Compound	Space group	System	Theory	V/N [Å3/atom]	observed
PbPdY2	P2_1/m	-	PET-OMAD-S (machine-learned potential)	24.8	-
InPdPtSc	F-43m	-	r2SCAN+SOC	17.4	-
Ni5Pd2Co5	C2/m	(010) plane strained biaxially by -3%	DFT-PBEsol	10.8	-
MoBaO3F2	P-1	-	hybrid DFT (HSE06)	16.4	-
Al5CuCo4	R-3m	(0001) plane strained biaxially by +3%	DFT-PBEsol	12.1	-
Fr2Cs3RbH6	Cm	-	PET-MAD-S 1.6+D3(BJ) (machine-learned potential)	31.1	-
MoCrGaTe4	P3m1	-	r2SCAN+rVV10	25.9	-
monoclinic InSe	-	-	r2SCAN+D3(BJ)	26.9	-
Hf2WMn3	R-3m	-	DFT (r2SCAN)	15.5	-
Ni4B9N9Br8	P3m1	-	r2SCAN+rVV10	15.4	-
Ir2HfScCa	I-4m2	-	DFT (r2SCAN)	21.7	-
AlAg5S4	P2_1	-	r2SCAN+rVV10	20.2	-
LaCsGeSe4	P2_1	-	r2SCAN+rVV10	31.9	-
Tl2Ge2S5	C2/c	-	DFT (r2SCAN)	27.3	volume = 26.24 Å³/atom (diffraction)
Al2TaHf3C2	P-3m1	ordering with P-3m1 symmetry, 0% of pairs unlike	DFT-PBEsol	15.8	-
InTe2	Pnma	-	r2SCAN+rVV10	33.2	-
YAm4N5	I4/m	-	DFT (r2SCAN)	15.4	-
C4H6N2Te2Ge	Pmmn	P = 1 GPa	rVV10	14.7	-
SnIn3Co2Cu2	Pmm2	-	MACE-MPA-0 (machine-learned potential)	17.5	-
Al2Zn5S8	I-4m2	-	DFT (r2SCAN)	20.1	-
AlThGe	Cmcm	-	DFT (r2SCAN)	22.2	-
In3Pd4Sr2	Cmce	-	DFT (r2SCAN)	21.9	-
Ba5Sb2OS	P4/mmm	-	DFT-PBEsol	35.2	-
Zn3Mg3GeO8	C2/m	-	r2SCAN+D3(BJ)	9.9	-